Calculated properties

HSE06 run on Co1 Hf5 Os4 in No. 123 finished: electronic DOS in a window of about ±0.2 eV centered on the Fermi energy = 0.196 states/eV per atom
LDA run on Nb1 Pt2 V1 in No. 123 finished: electronic DOS in a window of about ±0.2 eV centered on the Fermi energy = 0.634 states/eV per atom, mean magnitude of the group velocity on the Fermi surface = 5.027 10⁵ m/s
r²SCAN+rVV10 shifted to the HSE06 gap run on Ba1 Ge1 Hg1 Se4 in No. 40 finished: n(0) = 2.53, high-frequency dielectric constant = 6.38, 589 nm refractive index = 2.76, optical birefringence (λ → ∞) = 0.232, Δn(589 nm) = 0.276, energy at which direct absorption first reaches 1 per micrometre = 2.64 eV
r²SCAN+rVV10 and r²SCAN run on Ba2 Bi2 Ca1 in No. 36 finished: electron Fröhlich parameter αe = 1.02, e⁻ polaron binding energy = 14 meV, polaron mass for electrons = 0.43 m_0, average longitudinal optical (LO) phonon energy = 14 meV
r2SCAN run on F6 Nb1 Zn1 in No. 225 finished: cell volume per atom = 15.9 A^3/atom
PBEsol run on O4 Pb3 in No. 55, +4.5% strain applied along the [010] axis (remark: without LO-TO splitting) finished: highest optical phonon frequency at Γ = 481 cm⁻¹ [experiment: unstrained O4 Pb3 (minium, P42/mbc): highest zone-centre phonon = 548 cm⁻¹ (powder, 295 K, micro-Raman)]
HSE06 run on Ni1 O5 Ti2 in No. 63, (001) surface plane, top layer NiO, then O, from the bulk band edges finished: CBM depth below vacuum = 2.55 eV
HSE06 run on Bi1 Ga1 In2 S6 in No. 11 finished: high-frequency dielectric constant = 6.88, index of refraction (n) = 2.62, optical anisotropy Δn = 0.238, normal-incidence reflectance below the band gap = 0.201, αel = 36.8 Å³ per formula unit
DD-RSH-CAM run on Hg2 In1 Rb1 Te4 in No. 23, V_Rb×, 32-atom supercell finished: calculated maximum gap around the Fermi energy = 1.598 eV, maximum site-projected spin moment = 0.056 Bohr magnetons
r²SCAN with HSE06 band edges run on Bi3 Lu1 O6 in No. 148, N_O, at (0.05, 0.2, 0.39), Wyckoff 18f, defect E_form minimized over allowed chemical potentials (remark: further charges may be stable) finished: energy of formation for net charge +1 with the electron chemical potential at the VBM = 2.36 eV, energy of formation for net charge -1 with the electron chemical potential at the VBM = 4.28 eV
LDA run on CoAg4Cu5 in P3m1 (remark: doubtful: it includes the strain energy of another functional's geometry) finished: formation energy per atom = 0.24 eV/atom
r2SCAN run on Ba1 Ge2 Rh2 in No. 139, V_Ba×, under barium-rich conditions finished: formation energy before relaxation = 3.40 eV, change in total magnetization = 0.0 Bohr magnetons
r²SCAN+rVV10 run on Ag4 Ba2 Bi3 Sn1 in No. 115 finished: closest Ag–Bi contact distance = 2.81 Å, closest Ag–Sn contact distance = 2.89 Å, closest Ba–Bi contact distance = 3.67 Å
r²SCAN+U run on TlNiOs2O8 in P-3 finished: cell volume per atom = 15.5 A^3/atom
B3LYP run on Ba5In4Te4S7 in Imm2 finished: calculated smallest valence-to-conduction band separation at the same k-point = 2.30 eV [experiment: band gap = 2.13 eV (optical absorption edge)]
r²SCAN+rVV10 run on K3 Np1 S8 Y3 in No. 166 finished: cohesive energy = 5.13 eV/atom, density ρ = 3.57 g/cm^3, formation enthalpy with spin-orbit coupling = -2.122 eV/atom
r2SCAN run on N4 Zr3 in No. 166 finished: u_rms of Zr along c at 298 K = 0.068 Å, rms vibrational amplitude of zirconium in a direction perpendicular to c at 298 K = 0.070 Å, u_rms of N along c at 298 K = 0.073 Å, rms vibrational amplitude of nitrogen in a direction perpendicular to c at 298 K = 0.074 Å
r2SCAN run on Ce1 H1 S1 in No. 194 finished: distance to the convex hull = 0.0 meV atom⁻¹, cohesive energy = 4.85 eV/atom, density ρ = 5.51 g/cm^3
r2SCAN run on Ga1 Mg1 Y2 in No. 123 finished: average Bader volume of Y = 19.9 Å³, average Bader volume of Mg = 26.7 Å³, average Bader volume of Ga = 33.2 Å³
r²SCAN+rVV10 run on C24H24Cu2N6O12 in No. 2 finished: number of 2p electrons per nitrogen atom in filled states = 2.9, DOS-weighted average of E − E_VBM over occupied N 2p states = -5.69 eV, number of 1s electrons per hydrogen atom in filled states = 0.6, DOS-weighted average of E − E_VBM over occupied H 1s states = -6.12 eV, number of 3d electrons per copper atom in filled states = 9.2, DOS-weighted average of E − E_VBM over occupied Cu 3d states = -1.96 eV
r²SCAN with HSE06 band edges run on Mg2 S2 Se1 Zn1 in No. 36, N_S finished: (-/0) CTL above the VBM = 1.06 eV, (-/0) CTL below the CBM = 2.75 eV
r²SCAN+U+rVV10 run on chalcophanite (ZnMn3O7·3H2O) finished: specific heat cv at 298 K = 0.750 J/(g K)
r2SCAN run on Ga7 Mg2 Zn2 in No. 12 finished: elastic stiffness C44 = 13.8 GPa, elastic stiffness C55 = 19.3 GPa, elastic stiffness C66 = 13.2 GPa, elastic stiffness C15 = -5.5 GPa, elastic stiffness C25 = 0.3 GPa, elastic stiffness C35 = 0.3 GPa
GW (G₀W₀@r²SCAN) run on FeVO4 in Cmcm finished: calculated bandgap = 2.99 eV [experiment: FeVO4 (phase I, P-1): band gap = 2.1 eV]